DFT results

1. BaAgP in P63/mmc: r2SCAN and r2SCAN+rVV10 electronic dielectric constant 10.8, ionic contribution to the dielectric constant 10.2, RI 3.28, optical anisotropy Δn 0.699, sub-gap reflectivity R 0.284, clamped-ion polarisability 14.1 Å³ per formula unit
2. SnHPO3 in Cc: HSE06 hybrid DFT electronic dielectric constant 3.40, RI 1.84, optical anisotropy Δn 0.060, sub-gap reflectivity R 0.088, clamped-ion polarisability 8.89 Å³ per formula unit
3. AgAl3As2Se2 in P-4m2: r2SCAN meta-GGA electronic dielectric constant 7.05, ionic contribution to the dielectric constant 2.17, RI 2.66, optical anisotropy Δn 0.026, sub-gap reflectivity R 0.205, clamped-ion polarisability 30.4 Å³ per formula unit
4. X2-Y2SiO5 in C2/c: PBE+D3 electronic dielectric constant 3.51; vs lab value: electronic permittivity 3.16 (greatest principal value, infrared generalized ellipsometry)
5. CoTi2O5 in C2/c: HSE06 hybrid DFT electronic dielectric constant 5.29, RI 2.30, optical anisotropy Δn 0.091, sub-gap reflectivity R 0.155, clamped-ion polarisability 12.0 Å³ per formula unit
6. Ca2Mg2As3 in C2/m: r2SCAN meta-GGA electronic dielectric constant 8.73, ionic contribution to the dielectric constant 7.72, RI 2.95, optical anisotropy Δn 0.239, sub-gap reflectivity R 0.244, clamped-ion polarisability 28.5 Å³ per formula unit
7. Bi2ZnPtO6 in P21/c: r2SCAN meta-GGA electronic dielectric constant 7.24, ionic contribution to the dielectric constant 21.1, RI 2.69, optical anisotropy Δn 0.265, sub-gap reflectivity R 0.210, clamped-ion polarisability 20.4 Å³ per formula unit
8. AlBO3 in Cc: r2SCAN meta-GGA electronic dielectric constant 2.64, frequency of the lowest Γ-point optical mode 201 cm⁻¹, top of the phonon spectrum at Γ with the LO–TO correction applied 1457 cm⁻¹
9. Pt2Sc2O7 in Fd-3m: r2SCAN meta-GGA electronic dielectric constant 6.74, ionic contribution to the dielectric constant 11.0, RI 2.60, optical anisotropy Δn 0.000, sub-gap reflectivity R 0.197, clamped-ion polarisability 18.8 Å³ per formula unit
10. Dion–Jacobson CsBiNb2O7: HSE06 hybrid DFT electronic dielectric constant 4.24, RI 2.06, optical anisotropy Δn 0.145, sub-gap reflectivity R 0.120, clamped-ion polarisability 21.3 Å³ per formula unit
11. BaNdGaO4 in P212121: HSE06 hybrid DFT electronic dielectric constant 3.87, RI 1.97, optical anisotropy Δn 0.014, sub-gap reflectivity R 0.106, clamped-ion polarisability 12.1 Å³ per formula unit
12. CaMnF6 in R-3: HSE06 hybrid DFT electronic dielectric constant 2.29, RI 1.51, optical anisotropy Δn 0.014, sub-gap reflectivity R 0.042, clamped-ion polarisability 7.97 Å³ per formula unit
13. MnTiO3-II: HSE06, on the structure from r2SCAN+U electronic dielectric constant 5.19
14. Ba4Te3Se in Cmmm: HSE06 hybrid DFT electronic dielectric constant 5.13, RI 2.27, optical anisotropy Δn 0.002, sub-gap reflectivity R 0.150, clamped-ion polarisability 45.8 Å³ per formula unit
15. thiospinel CoRh2S4 in Fd-3m: r2SCAN and HSE06 electronic dielectric constant 12.2, ionic contribution to the dielectric constant 1.93, RI 3.49, optical anisotropy Δn 0.000, sub-gap reflectivity R 0.308, clamped-ion polarisability 22.3 Å³ per formula unit
16. ZnAl4S7 in Pmn21: HSE06 hybrid DFT electronic dielectric constant 4.01, RI 2.00, optical anisotropy Δn 0.080, sub-gap reflectivity R 0.112, clamped-ion polarisability 34.6 Å³ per formula unit